{"compound": "Sb3GaS4Te2", "space_group": "No. 8", "system": "in the unit cell of In3GaS4Te2", "method": "GGA-PBEsol", "remark": "without LO-TO splitting", "highest optical phonon frequency at Γ [cm-1]": 352}
{"compound": "CuAu-ordered CuInS2", "space_group": "P-4m2", "system": "+3% biaxial strain in the (110) plane, other dimensions held", "method": "HSE", "remark": "without LO-TO splitting", "highest optical phonon frequency at Γ [cm-1]": 284, "experimental value": "unstrained CuInS2 (I-42d): highest zone-centre phonon = 328 cm⁻¹ (infrared spectroscopy)"}